Computed values

Within TASK, Br incorporated on the As sublattice in CdAs2 in I4_122, #98 (on 1 of 16 sublattice sites) is found to have a theoretical widest gap near the Fermi level of 0.202 eV and a theoretical gap between filled and empty levels of 0.000 eV. In the lab, undoped CdAs2 (I4122) shows a band gap of 1.0 eV (approximate value, crystalline).
Within r2SCAN, BaRh2Si2 in P21/c is found to have an elastic constant (C11) of 178 GPa, an elastic constant (C12) of 91.3 GPa, an elastic constant (C13) of 80.4 GPa, an elastic constant (C22) of 134 GPa, an elastic constant (C23) of 92.5 GPa and an elastic constant (C33) of 158 GPa.
ZrTeS4 in P2/m, #10 ([100], [010] shear strain component = +1.8%) was studied in PET-OMat-S+D3(BJ) (machine-learned potential), where its lowest optical phonon at the zone centre (negative if imaginary) equals 49.24 cm⁻¹.
Within r2SCAN, CaCu2GeSe4 in I-4, #82 is found to have an onset of strong absorption (10 per μm) of 1.257 eV, a reflectance at 589 nm of 23.72 %, a refractive index at 589 nm of 2.411, an extinction coefficient at 589 nm of 1.004, a refractive index at 193 nm of 2.075 and an extinction coefficient at 193 nm of 1.652.
Within DD-RSH-CAM, Se on As's site in As2Se3 in P-1 (site 2i at 0.39 0.69 0.67) is found to have a transition level above valence band (+1/0) of 0.95 eV, a transition level below conduction band (+1/0) of 1.19 eV, a transition level above valence band (0/-1) of 1.10 eV and a transition level below conduction band (0/-1) of 1.04 eV.
A (001)-oriented surface of Ta3Ga2N in P4_132, #213 (7.0 Å thick layer) was studied in r2SCAN, where its surface energy equals 2.33 J/m².
Within r2SCAN, a NiSi/BeTe(110) Schottky contact is found to have an interface energy of 1.53 J/m².
Within r2SCAN, RbSO2F in P2_1/m, #11 is found to have a bulk modulus of 18 GPa.
Within r2SCAN+rVV10 with HSE06 band edges, a missing Se atom in AgScP2Se6 in P-31c, #163 (growth conditions giving the lowest defect formation energy) (remark: further charges may be stable) is found to have a formation energy with Fermi level at valence band top (charge 0) of 1.01 eV.
Mg3Cr4(PO4)6 in P-1, #2 was studied in r2SCAN+U, where its elastic constant (C45) equals -1.9 GPa, its elastic constant (C46) equals -2.4 GPa and its elastic constant (C56) equals 1.6 GPa.
Within r2SCAN, UCu2P2 in P-3m1, #164 is found to have a density of 8.40 g/cm³, an energy above competing phases of -88 meV/atom and a states at Fermi level of 0.28 per eV per atom.
Within r2SCAN+U+rVV10, CuMnCl3 in C2/m, #12 is found to have a largest atomic moment of 4.48 μB, a magnetisation of 0.00 T and a lead of parallel spins over the best other order of -1 meV per magnetic atom.
WAl5 in P6_322, #182 was studied in r2SCAN, where its plasma energy equals 4.0 eV, its root mean square Fermi speed equals 0.78 ×10⁶ m/s, its coupling weighted logarithmic mean phonon energy equals 26 meV, its coupling weighted root mean square phonon energy equals 31 meV, its lambda times mean square phonon energy equals 160 meV² and its phonon energy below which half of lambda lies equals 28 meV.
Within r2SCAN, Ac(CN2)Cl in P2_1/m, #11 is found to have an electron mass (at 6° from a) of 0.64 m_e, an electron mass (at 6° from the normal to the ab plane) of 2.4 m_e and an electron mass (along b) of 5.3 m_e.
Within HSE06, a neutral C-on-As antisite in TiNbCAs in P-3m1 (32-atom cell) is found to have a density of states within about 0.4 eV of the Fermi level of 0.214 states/eV per atom.
Within HSE06, In on Cd's site in HgCdO2 in R-3m is found to have a transition level above valence band (+1/0) of 1.85 eV and a transition level below conduction band (+1/0) of 0.07 eV.
VSn4Se10 in C2/m was studied in rVV10, where its magnetic moment equals 0.07 μB per atom.
NaPbAcCl6 in P4_2nm, #102 was studied in r2SCAN+rVV10, where its energy above hull equals 109 meV/atom, its cohesive energy equals 3.94 eV/atom, its density equals 3.87 g/cm³ and its formation energy with spin-orbit coupling equals -2.135 eV/atom.
Within HSE06, Zn3Cd2In2S8 in F222 is found to have a lowest optical phonon at the zone centre (negative if imaginary) of 43.43 cm⁻¹.
Cu2OCl2 in Fddd was studied in r2SCAN, where its magnetic moment equals 0.00 μB per atom.
TaCrPt6 in P4/mmm, #123 was studied in r2SCAN, where its magnetic moment equals 0.46 μB per atom.
AgBiP2Se6 in R-3, #148 was studied in vdW-DF3-opt2, where its lattice constant a equals 6.674 Å and its lattice constant c equals 39.294 Å. In the lab, it shows a = 6.644, c = 39.636 Å (powder X-ray diffraction).
Within r2SCAN+rVV10, the (01-18) surface of Sn3Se4 in R-3m (ending in Sn over Se) is found to have a tensile surface stress averaged over directions of 0.2 N/m.
Mn3Ru4Ga in Pmmm, #47 was studied in r2SCAN, where its resistivity times mean free path along worst axis equals 17.8 ×10⁻¹⁶ Ω m² and its spin polarisation of current equals 31 %.
TiNbCu2Sn4 in P4mm, #99 was studied in r2SCAN, where its resistivity times mean free path along worst axis equals 62.0 ×10⁻¹⁶ Ω m².
Ba2HTeF in I-4m2, #119 was studied in r2SCAN+rVV10 shifted to the HSE06 gap, where its refractive index at 589 nm (across c) equals 2.30 and its refractive index at 589 nm (along c) equals 2.26.
SrIrCuZn in R3m, #160 (-1.5% strain applied along the [1-100] axis) was studied in HSE06, where its theoretical band gap equals 0.00 eV.
Ni6Pb3As5 in P-3m1, #164 was studied in r2SCAN, where its volume equals 17.8 Å³ per atom.
A (001)-oriented surface of L10 CrPt was studied in r2SCAN, where its work function equals 4.53 eV.
Within r2SCAN, BaAsTeO6 in P312, #149 is found to have a net spin moment (with spin-orbit coupling) of 0.62 μB per formula unit.
A (121)-oriented surface of Ti5Ge4 in Pnma, #62 was studied in r2SCAN, where its surface energy equals 1.82 J/m².
Within r2SCAN, Fe4Co in Fmmm is found to have a shear modulus of 87.9 GPa, a Young's modulus of 228 GPa, a Poisson ratio of 0.30, a density of 8.14 g/cm³, a hydrostatic bulk modulus of 188 GPa and a universal anisotropy index of 0.82.